DFT results

Compound  Symmetry  Case  Functional  Remark  Result  measured
Ca2Fe2O7  Imma  at 300 K  r2SCAN+U  -  lattice thermal conductivity 3.1 W/(m K); isotopically pure lattice thermal conductivity 3.1 W/(m K); lattice thermal conductivity in 100 nm grains 2.5 W/(m K); lattice thermal diffusivity 1.1 mm²/s; isochoric heat capacity 2.95 MJ/(m³ K); heat capacity weighted anharmonic linewidth percent of frequency 3.8  -
Mn2(CO3)3  P1  -  r2SCAN+U  -  mean electron effective mass 2.70 electron masses  -
triclinic C₁₄H₁₄Mn₂N₂O₁₆P₂  P1̄  -  r2SCAN + SOC  -  magnetic anisotropy constant 0.031 MJ/m³; magnetic anisotropy energy 0.047 meV per magnetic atom  -
amorphous In₂O₃-Ga₂O₃-SnO₂-ZnO (28.3 mol% SnO₂, 18.1 mol% Ga₂O₃ and 14.2 mol% ZnO, balance In₂O₃)  -  -  r2SCAN+rVV10  a learned potential made the glass  Cahill-Pohl minimum thermal conductivity at 300 K 0.93 W/(m K); Cahill-Pohl minimum thermal conductivity at high temperature 1.0 W/(m K); longitudinal speed of sound 5.05 km/s; transverse speed of sound 2.55 km/s  -
Zr(SeO3)2  P21/c  -  r2SCAN meta-GGA  -  shear modulus 22.0 GPa; Young's modulus 55.7 GPa; Poisson ratio 0.27; density 4.00 g/cm³; hydrostatic bulk modulus 30.7 GPa; universal anisotropy index 5.3  Zr(SeO3)2 (phase not stated): density 4.3 g/cm³
BaMgF4  Cmc21  -  r2SCAN meta-GGA  -  volume 14.5 Å³ per atom  volume 14.43 Å³/atom (10 K, diffraction)
monoclinic Au₂K₂P₂Se₆  C2/m  -  r2SCAN + SOC  The undoped crystal's own electrons and holes change the coefficient by 10 μV/K or more up to 10¹⁸ per cm³ at 900 K, and the second set's often at heavier doping and lower temperature too. Those values hang on the gap, and on giving electrons and holes the same relaxation time. r2SCAN usually makes a gap too narrow. HSE06 gives these bands a gap of 1.74 eV  undoped conductivity over relaxation time (best conducting, 600 K) 9.9e-05 ×10¹⁸ per Ω m s; undoped conductivity over relaxation time (best conducting, 900 K) 0.010 ×10¹⁸ per Ω m s; undoped conductivity over relaxation time (second, 600 K) 3.5e-05 ×10¹⁸ per Ω m s; undoped conductivity over relaxation time (second, 900 K) 0.0033 ×10¹⁸ per Ω m s; undoped conductivity over relaxation time (third, 600 K) 2.4e-05 ×10¹⁸ per Ω m s; undoped conductivity over relaxation time (third, 900 K) 0.0021 ×10¹⁸ per Ω m s  -
trigonal PtPdMnO₆  P3̄1c  spin-unpolarized  r2SCAN+rVV10  -  energy relative to the ferromagnetic start 2381 meV per Mn atom  -
amorphous Hf₀.₅₅Zr₀.₂₅Si₀.₂OxNy (N/(N+O) = 0.28)  -  -  r2SCAN meta-GGA  a learned potential made the glass  static dielectric constant 19.1  -
amorphous As35Si6Te59  -  -  r2SCAN with HSE06's shift  a learned potential made the glass; this method failed a lab check: Tauc gap, between like materials  calculated Tauc gap 0.730 eV  -
tetragonal Cu₂Y₂Li  P4/mbm  external pressure of 2 GPa  HISS  doubtful  density of states within about 0.2 eV of the Fermi level 0.713 states/eV per atom  -
orthorhombic RhScSr₂O₅  Cmc2₁  -  HSE06 hybrid DFT  -  calculated least direct gap 2.97 eV; calculated band gap with spin-orbit coupling 2.90 eV  -